Computed values

Formula  Symmetry  System  Method  Result  observed
Fe2MnLa2  C2/m  -  r2SCAN  energy above hull 211 meV/atom; cohesive energy 3.88 eV/atom; states at Fermi level 0.80 per eV per atom; unenhanced Sommerfeld coefficient 9.45 mJ/(mol K²); density 6.59 g/cm³  -
AlScLa2  P4mm  -  r2SCAN  energy above hull 89 meV/atom; cohesive energy 4.05 eV/atom; states at Fermi level 0.83 per eV per atom; unenhanced Sommerfeld coefficient 7.84 mJ/(mol K²); density 5.05 g/cm³  -
IrTi2S6  C2/m  -  r2SCAN+rVV10  energy above hull 71 meV/atom; cohesive energy 5.10 eV/atom; states at Fermi level 0.26 per eV per atom; unenhanced Sommerfeld coefficient 5.40 mJ/(mol K²); density 4.66 g/cm³; formation energy with spin-orbit coupling -1.117 eV/atom  -
RhRuMnV  F-43m  -  r2SCAN  energy above hull 40 meV/atom; cohesive energy 5.28 eV/atom; states at Fermi level 0.25 per eV per atom; unenhanced Sommerfeld coefficient 2.32 mJ/(mol K²); density 9.45 g/cm³  -
CaWO4  I41/a  -  PET-OMAD-S (machine-learned potential)  mean linear thermal expansion coefficient at 300 K 10.65 10⁻⁶/K; mean Grüneisen parameter at 300 K 1.053; heat capacity at constant pressure at 300 K 115.14 J/(mol K); entropy at 298.15 K 131.40 J/(mol K)  linear thermal expansion coefficient = 14.1 10⁻⁶/K (scheelite, polycrystal, 298 to 1123 K, dilatometry), Grüneisen parameter = 1.13 (tetragonal, 295 K, Hill average of single-crystal elastic constants), heat capacity = 114.1 J/(mol K) (single crystal, 298.15 K, adiabatic calorimetry), standard entropy = 126.4 J/(mol K) (scheelite, 298.15 K)
Sn3Ce4Si  Pm  -  r2SCAN  cohesive energy 4.54 eV/atom; states at Fermi level 0.36 per eV per atom; unenhanced Sommerfeld coefficient 6.80 mJ/(mol K²); density 6.65 g/cm³  -
Sn7Ba2  R-3m  -  r2SCAN  energy above hull 178 meV/atom; cohesive energy 3.27 eV/atom; states at Fermi level 0.58 per eV per atom; unenhanced Sommerfeld coefficient 12.33 mJ/(mol K²); density 6.38 g/cm³; formation energy with spin-orbit coupling -0.285 eV/atom  -
CrLaSrO4  I4mm  -  r2SCAN+U  isochoric heat capacity (50 K) 24.5 J/(mol K); isochoric heat capacity (100 K) 65.8 J/(mol K); isochoric heat capacity (200 K) 117.6 J/(mol K); isochoric heat capacity (298 K) 142.1 J/(mol K); isochoric heat capacity (600 K) 164.5 J/(mol K); isochoric heat capacity (1000 K) 170.8 J/(mol K)  -
SmCo3B  Pm-3m  on the lattice of SmRh3B  PBEsol+DMFT  electronic heat capacity coefficient γ 33.900 mJ/(mol K²)  -
Ir3Co3Mo2  Amm2  -  r2SCAN  energy above hull 81 meV/atom; cohesive energy 5.99 eV/atom; states at Fermi level 0.61 per eV per atom; unenhanced Sommerfeld coefficient 11.60 mJ/(mol K²); density 14.84 g/cm³; formation energy with spin-orbit coupling -0.142 eV/atom  -
Ga2TiO5  C2/c  -  a learned potential, harmonic, at constant volume, without any electrons' part, on a structure that the potential relaxed and DFT didn't  harmonic heat capacity at 298 K by a learned potential 146.4 J/(mol K)  -
SnPtSi  R-3m  -  r2SCAN  energy above hull 32 meV/atom; cohesive energy 4.96 eV/atom; states at Fermi level 0.35 per eV per atom; unenhanced Sommerfeld coefficient 2.46 mJ/(mol K²); density 9.55 g/cm³; formation energy with spin-orbit coupling -0.420 eV/atom  -
Ag2SiSe3  P21/c  -  r2SCAN, quasi-harmonic to first order, at constant pressure, with the electrons' part, if any  heat capacity at constant pressure at 300 K by r2SCAN 142.2 J/(mol K)  -
LaCN2F  Cmcm  -  r2SCAN  isochoric heat capacity (50 K) 16.0 J/(mol K); isochoric heat capacity (100 K) 46.0 J/(mol K); isochoric heat capacity (200 K) 77.5 J/(mol K); isochoric heat capacity (298 K) 91.0 J/(mol K); isochoric heat capacity (600 K) 108.0 J/(mol K); isochoric heat capacity (1000 K) 116.5 J/(mol K)  -
Y4SbTe3  Pm-3m  -  r2SCAN+rVV10  energy above hull 14 meV/atom; cohesive energy 5.00 eV/atom; states at Fermi level 0.48 per eV per atom; unenhanced Sommerfeld coefficient 9.04 mJ/(mol K²); density 6.15 g/cm³; formation energy with spin-orbit coupling -1.532 eV/atom  -
MgCu2GeTe4  I-42m  -  r2SCAN+rVV10  vibrational entropy (50 K) 54.4 J/(mol K); vibrational entropy (100 K) 131.2 J/(mol K); vibrational entropy (200 K) 245.6 J/(mol K); vibrational entropy (298 K) 320.0 J/(mol K); vibrational entropy (600 K) 456.0 J/(mol K); vibrational entropy (1000 K) 556.8 J/(mol K)  -
NiCo  P-6m2  -  PBEsol+DMFT  electronic heat capacity coefficient γ 37.08 mJ/(mol K²)  -
Y3MgAl2  P-3m1  -  r2SCAN  energy above hull 9 meV/atom; cohesive energy 3.91 eV/atom; states at Fermi level 0.49 per eV per atom; unenhanced Sommerfeld coefficient 6.96 mJ/(mol K²); density 3.90 g/cm³  -
MoNbB  Cmcm  -  r2SCAN  energy above hull 42 meV/atom; cohesive energy 6.64 eV/atom; states at Fermi level 0.38 per eV per atom; unenhanced Sommerfeld coefficient 2.64 mJ/(mol K²); density 8.59 g/cm³  -
MnWTa2  Pmma  -  r2SCAN  energy above hull 60 meV/atom; cohesive energy 6.84 eV/atom; states at Fermi level 0.51 per eV per atom; unenhanced Sommerfeld coefficient 4.80 mJ/(mol K²); density 16.03 g/cm³; formation energy with spin-orbit coupling -0.064 eV/atom  -
Ru3LiC  Pm-3m  on the lattice of LiFe3C  PBEsol+DMFT  electronic heat capacity coefficient γ 13.725 mJ/(mol K²)  -
Ni5Ru(010)  Pmmn  11.2 Å film  PBEsol+DMFT  electronic heat capacity coefficient γ 51.912 mJ/(mol K²)  -
Lu3Ni6Si2  Im-3m  -  r2SCAN  vibrational entropy (50 K) 29 J/(mol K); vibrational entropy (100 K) 107 J/(mol K); vibrational entropy (200 K) 246 J/(mol K); vibrational entropy (298 K) 344 J/(mol K); vibrational entropy (600 K) 528 J/(mol K); vibrational entropy (1000 K) 667 J/(mol K)  -
Ga4MgSr5  P4/mmm  -  r2SCAN  energy above hull 103 meV/atom; cohesive energy 2.53 eV/atom; states at Fermi level 0.58 per eV per atom; unenhanced Sommerfeld coefficient 13.8 mJ/(mol K²); density 4.02 g/cm³  -